First-principles data

ordered FeSn₀.₅Ge₀.₅ (#156) was studied in PET-OMat, harmonic, on a structure that the potential relaxed and DFT didn't, where its upper-to-lower edge frequency ratio of the lowest phonon band gap (machine-learning potential, 1 if no gap) equals 1, its MLIP zero-point energy E_ZPE equals 31.8 meV per atom and its vibrational entropy at 298 K from a machine-learning potential equals 67.2 J/(mol K).

Within r2SCAN, pyrite platinum diphosphide (PtP2) is found to have a mean atomic volume V_at (T = 300 K) of 15.75 Å³ per atom, a mass density at 300 K of 9.03 g cm⁻³, a static bulk modulus of 192 GPa, a K(T = 0 K) of 188 GPa, a K(T = 300 K) of 186 GPa and an isobaric heat capacity at 300 K of 62.1 J/(mol K). Experimentally, it has a volume of 15.40 Å³/atom (diffraction) and a density of 9.01 g/cm³.